{"formula": "ZrTeI", "sg": "Pmmn", "xc": "r2SCAN+rVV10", "theoretical density [g/cc]": 6.02, "ΔE vs. competing phases [meV/atom]": 30, "crystal binding energy relative to isolated atoms [eV/atom]": 4.35, "DOS(EF) [per eV per atom]": 0.46}
{"formula": "erbium dialuminide (ErAl2)", "sg": "P6/mmm", "xc": "r²SCAN", "theoretical density [g/cc]": 6.05, "ΔE vs. competing phases [meV/atom]": 41, "DOS(EF) [per eV per atom]": 0.35, "experimental value": "ErAl2 (Fd-3m): density = 6.203 g/cm³ (X-ray density)"}
{"formula": "tetraberyllium boride (Be4B)", "sg": "P4/nmm", "xc": "r²SCAN", "theoretical density [g/cc]": 1.98, "ΔE vs. competing phases [meV/atom]": 16, "crystal binding energy relative to isolated atoms [eV/atom]": 4.29, "DOS(EF) [per eV per atom]": 0.09, "experimental value": "density = 1.94 g/cm³ (tetragonal, theoretical density)"}
{"formula": "Ti3NbC2", "sg": "R-3m", "xc": "r²SCAN", "theoretical density [g/cc]": 5.35, "crystal binding energy relative to isolated atoms [eV/atom]": 6.63, "DOS(EF) [per eV per atom]": 0.62}
{"formula": "Zn2PF", "sg": "P2_1", "xc": "r2SCAN+rVV10", "theoretical density [g/cc]": 4.74, "ΔE vs. competing phases [meV/atom]": 30, "crystal binding energy relative to isolated atoms [eV/atom]": 3.06}
{"formula": "lead(II) sulfide (PbS)", "sg": "P4_2/mmc", "xc": "r²SCAN", "theoretical density [g/cc]": 6.115, "average nearest-neighbour interatomic distance [Å]": 2.832, "cell parameter a [Å]": 4.052, "cell length c [Å]": 7.915, "avg. NN distance at the Pb site (4 neighbors) [Å]": 2.832, "experimental value": "PbS (cubic, Fm-3m): density = 7.6 g/cm³ (298 K)"}
{"formula": "antiperovskite Sc3TlC", "xc": "r²SCAN", "theoretical density [g/cc]": 6.25, "ΔE vs. competing phases [meV/atom]": -134, "crystal binding energy relative to isolated atoms [eV/atom]": 5.12, "DOS(EF) [per eV per atom]": 0.06}
{"formula": "Pb3GeO8", "sg": "Immm", "xc": "PBEsol", "theoretical density [g/cc]": 8.786, "average nearest-neighbour interatomic distance [Å]": 2.010, "cell parameter a [Å]": 6.554, "b [Å]": 6.885, "cell length c [Å]": 6.887, "average distance from Pb to its 6 nearest neighbors [Å]": 2.169}
{"formula": "Mn3Co4", "sg": "R-3", "xc": "r²SCAN", "theoretical density [g/cc]": 8.24, "crystal binding energy relative to isolated atoms [eV/atom]": 4.21, "DOS(EF) [per eV per atom]": 0.68}
{"formula": "L12 Ag3Mg", "sg": "Pm-3m", "xc": "PBEsol", "theoretical density [g/cc]": 8.507, "average nearest-neighbour interatomic distance [Å]": 2.885, "cell parameter a [Å]": 4.080, "avg. NN distance at the Mg site (12 neighbors) [Å]": 2.885, "experimental value": "a = 4.109 Å (diffraction)"}
{"formula": "Rb2HfAs2", "sg": "Ibam", "xc": "r2SCAN+rVV10", "theoretical density [g/cc]": 4.65, "crystal binding energy relative to isolated atoms [eV/atom]": 3.72}
{"formula": "V7O15", "sg": "P-1", "xc": "r2SCAN+U", "theoretical density [g/cc]": 3.14, "ΔE vs. competing phases [meV/atom]": 27}